First-principles data

rhombohedral molybdenum diboride was studied in HSE06 hybrid DFT (remark: without LO-TO splitting), where its ω_max(Γ) equals 933 1/cm.
cubic Ti-Fe-Ni-Al compound TiFeNiAl (F-43m) (+4.5% (001) biaxial strain) was studied in PET-OMat-S (machine-learned potential) (remark: without LO-TO splitting), where its ω_max(Γ) equals 357 1/cm.
Within GFN1-xTB (tight binding), B4PAs2Sb (R3m) (remark: without LO-TO splitting) is found to have an ω_max(Γ) of 769 1/cm.
monoclinic Tl2HSBr (P2_1/m) was studied in DFT (PBEsol) (remark: without LO-TO splitting), where its ω_max(Γ) equals 2482 1/cm.
Au2Al2SeS3 (Cm) (on the lattice of Au2Ga2SeS3) was studied in HSE06 hybrid DFT (remark: without LO-TO splitting), where its ω_max(Γ) equals 424 1/cm.
Within HSE06+D3, CO2 (Pbcn) (at 4 GPa) (remark: without LO-TO splitting) is found to have an ω_max(Γ) of 2482 1/cm. In the lab, CO2 (alpha-CO2 (cubic), Pa-3) shows a highest zone-centre phonon of 2344 cm⁻¹ (film, 65 K, infrared transmission spectroscopy).
tetragonal AsVO4 (I4_1/amd) was studied in DFT-LDA (remark: without LO-TO splitting), where its ω_max(Γ) equals 865 1/cm.
Within DFT (PBEsol), hexagonal yttrium thallium selenide YTlSe2 (P6_3/mmc) (-1% (0001) biaxial strain) (remark: without LO-TO splitting) is found to have an ω_max(Γ) of 230 1/cm.